{"formula": "ordered V5Ge1.5Si1.5", "sg": "Fmm2", "xc": "DFT (r2SCAN)", "bulk modulus K [GPa]": 156}
{"formula": "CaPt2Sn2", "sg": "P4/nmm", "xc": "DFT (r2SCAN)", "main component Vzz of the EFG tensor at Ca [×10²¹ V/m²]": 0.52, "calcium electric field gradient (EFG) asymmetry parameter": 0.00, "absolute value of eQV_zz/h at the calcium nucleus [MHz]": 0.512, "position of the highest-frequency peak in the calcium NQR spectrum [MHz]": 0.110}
{"formula": "Y5CoZn4", "sg": "P4/mmm", "xc": "DFT (r2SCAN)", "logarithmic volume derivative of the magnetic moment": 0.94, "B [GPa]": 66.6}
{"formula": "ordered Rb0.75Li0.25Pb", "sg": "Cmcm", "xc": "DFT (r2SCAN)", "main component Vzz of the EFG tensor at Li [×10²¹ V/m²]": -0.142, "lithium electric field gradient (EFG) asymmetry parameter": 0.03, "absolute value of eQV_zz/h at the lithium nucleus [MHz]": 0.137, "position of the highest-frequency peak in the lithium NQR spectrum [MHz]": 0.069}
{"formula": "RbLiHgF6", "sg": "P312", "case": "(11-20) slab, 8.1 Å thick film", "xc": "HSE12s+SOC", "calculated E_gap [eV]": 0.52}
{"formula": "Sc2RhO5", "sg": "C2/c", "xc": "DFT (r2SCAN)", "enthalpy of formation [eV atom⁻¹]": -2.67}
{"formula": "Rb2In2(Te4O10)(TeO3)2", "sg": "P-1", "case": "V_O defect, on the 2i (0.27, 0.89, 0.15) site", "xc": "DD-RSH-CAM", "remark": "further charges may be stable", "charge-state transition level (+2/+1) referenced to the VBM [eV]": 2.79, "charge-state transition level (+2/+1) under the CBM [eV]": 2.94, "charge-state transition level (+1/0) referenced to the VBM [eV]": 3.24, "donor ionization energy (+1/0) [eV]": 2.50}
{"formula": "GdAlO3", "sg": "Ia-3", "xc": "PBEsol ΔSCF, scaled to measurement", "estimated E_abs (Ce³⁺, lowest 4f→5d) [eV]": 2.70}
{"formula": "Rb8Rh3O8", "sg": "C2/m", "xc": "r²SCAN+rVV10", "mean Bader charge on rubidium atoms [e]": 0.82, "mean Bader charge on rhodium atoms [e]": 0.68, "mean Bader charge on oxygen atoms [e]": -1.07}
{"formula": "Na3LiSn2O6", "sg": "C2/m", "xc": "hybrid DFT (HSE06)", "calculated E_gap [eV]": 4.59}
{"formula": "Ti2Se", "sg": "C2/m", "xc": "DFT-PBEsol", "volume [Å³/atom]": 17.5, "experiment": "Ti2Se (Pnnm): volume 16.46 Å³/atom (diffraction)"}
{"formula": "Ti2Ta", "sg": "P21/m", "case": "Hf substituting for Ti (site 1 of 8), 1 in 32", "xc": "SG4", "mean density of states in a window of roughly ±0.4 eV centred on EF [states/eV per atom]": 1.440}
{"formula": "NaBa4Bi3O12", "sg": "Im-3m", "xc": "GW (G0W0 from r²SCAN)", "Z_VBM": 0.72, "Z_CBM": 0.78, "calculated electronic band gap Eg with SOC included [eV]": 2.38}
{"formula": "VBO4", "sg": "I-4", "xc": "DFT (r2SCAN)", "remark": "signs depend on the cell's orientation", "13 component of the linear electro-optic tensor r [pm/V]": 3.52, "51 component of the linear electro-optic tensor r [pm/V]": 2.94, "63 component of the linear electro-optic tensor r [pm/V]": -1.47, "41 component of the linear electro-optic tensor r [pm/V]": -1.14}
{"formula": "Au2AgAl", "sg": "Imm2", "xc": "DFT (r2SCAN)", "ħω_p [eV]": 6.53, "Fermi velocity vF (rms) [×10⁵ m/s]": 11.0, "ρλ [×10⁻¹⁶ Ω m²]": 13.3, "ωp,min [eV]": 5.41, "maximum plasma frequency [eV]": 7.16, "ρλ product along the best axis [×10⁻¹⁶ Ω m²]": 11.4}
{"formula": "Ga2F3", "sg": "C2/m", "xc": "evGW@r²SCAN", "calculated E_gap [eV]": 4.41}
{"formula": "Y2CI2", "sg": "P-3m1", "xc": "rev-vdW-DF2", "enthalpy of formation [eV atom⁻¹]": -1.07}
{"formula": "C14H14CoN2O8", "sg": "P-1", "xc": "r²SCAN+rVV10", "volume [Å³/atom]": 8.7, "experiment": "volume 9.29 Å³/atom (293 K, diffraction)"}
{"formula": "beta-gallia", "case": "S_O-Zn_Ga associate", "xc": "hybrid DFT (HSE06)", "remark": "S_O–Zn_Ga(+5) can rearrange into a lower defect; S_O–Zn_Ga(+5) has rearranged away from the named sites; S_O–Zn_Ga(+5) may not be converged; the host may rearrange around S_O–Zn_Ga(+5); shallow levels aren't counted", "highest stable charge state [e]": 5}
{"formula": "ZrCu8Cd3", "sg": "R3m", "xc": "DFT (r2SCAN)", "volumetric mass density [g/cm^3]": 9.06, "decomposition energy ΔEd (compound minus competing phases) [meV/atom]": 7, "energy of cohesion [eV atom⁻¹]": 3.42, "N(EF) [per eV per atom]": 0.45}
{"formula": "Pd5Te7", "sg": "C2/m", "xc": "DFT (r2SCAN)", "avg. Bader vol. (Pd) [Å³]": 19.4, "avg. Bader vol. (Te) [Å³]": 27.9}
{"formula": "InGa3P2As2", "sg": "P3m1", "xc": "PBEsol+D3", "enthalpy of formation [eV atom⁻¹]": -0.29}
{"formula": "Mg3Au2Ga", "sg": "P4/mmm", "xc": "DFT (r2SCAN)", "ħω_p [eV]": 8.16, "Fermi velocity vF (rms) [×10⁵ m/s]": 12.8, "ρλ [×10⁻¹⁶ Ω m²]": 9.84, "ωp,min [eV]": 7.97, "maximum plasma frequency [eV]": 8.25, "ρλ product along the best axis [×10⁻¹⁶ Ω m²]": 9.66}
{"formula": "Pa3Ni4Si4", "sg": "Immm", "xc": "DFT (r2SCAN)", "CIELAB lightness": 78, "a* value": -2, "b* value": 7, "C* value in CIELAB color space": 8}